Computed values

r2SCAN gives ordered Rb0.5Li1.5S (space group C2/m, monoclinic) a calculated band gap of 3.74 eV.

HSE06 predicts that NbSbO4 (space group Pna21) has a calculated band gap of 3.73 eV. In experiments on NbSbO4 (Pna21), the band gap is 3.1 eV (powder, diffuse reflectance).

GW (G₀W₀@PBEsol) gives wurtzite GaN (-3% (0001) biaxial strain) a calculated band gap of 3.26 eV. As measured, unstrained GaN (2H, P63mc) has a band gap of 3.39 eV (300 K).

TPSS gives ordered In0.25Al0.75As (space group R3m, rhombohedral) a calculated band gap of 1.11 eV.

G0W0 with spin-orbit coupling gives chalcopyrite CdSnP2 (space group I-42d, tetragonal) a calculated band gap of 1.17 eV. Experimentally, it has a band gap of 1.17 eV.

PBEsol predicts that NaLiV2O6 (space group C2/c) has a calculated band gap of 3.13 eV.

HSE06 predicts that Zr2SnO5 (space group P2_1/c, monoclinic) has a calculated band gap of 3.20 eV.

r2SCAN predicts that Mn3Fe3SiP2 (space group P-6, hexagonal) has a calculated band gap of 0.00 eV.

HSE06 gives β-TaON (space group P2_1/c, monoclinic) a calculated band gap of 3.14 eV. When it is measured, the band gap is 2.4 eV (powder, diffuse reflectance).

HSE06 gives CaFeO3 (space group P2_1/c, monoclinic) a calculated band gap of 0.93 eV.

PBE predicts that HgH2 (space group P4_2/mnm, tetragonal) has a calculated band gap of 1.72 eV.

vdW-DF-cx predicts that InAlNSb (space group R3m, rhombohedral) has a calculated band gap of 0.00 eV.

LDA predicts that WNbCSi (space group P3m1, trigonal) has a calculated band gap of 0.00 eV.

HSE06 predicts that Re3PS3 (space group P-1) has a calculated band gap of 0.91 eV.

HSE06 gives Li5NpO6 (space group C2/m) a calculated band gap of 2.93 eV.

r²SCAN+rVV10 predicts that LiHgCl3 (space group I-4m2) has a calculated band gap of 2.33 eV.

G0W0 with spin-orbit coupling predicts that CaPbTi2O6 (space group R3, rhombohedral) has a calculated band gap of 3.85 eV.

r²SCAN+rVV10 gives ordered MgHf0.5Ti0.5O3 (space group R3, rhombohedral) a calculated band gap of 4.11 eV.

HSE06 predicts that CaC2 (space group P3_121, trigonal) has a calculated band gap of 4.46 eV.

LDA gives BeCdSSe (space group P3m1, trigonal) (-2.25% biaxial (0001) strain at constant perpendicular cell length) a calculated band gap of 0.72 eV.

WC predicts that WSiC2 (space group P-4m2, tetragonal) has a calculated band gap of 0.00 eV.

LDA gives NbFeBi (space group F-43m) (on the lattice of NbFeSb) a calculated band gap of 0.62 eV.

r2SCAN gives LiGePS (space group Pca2_1, orthorhombic) a calculated band gap of 2.14 eV.

HSEsol predicts that RbHgSb (space group P-6m2, hexagonal) has a calculated band gap of 0.00 eV.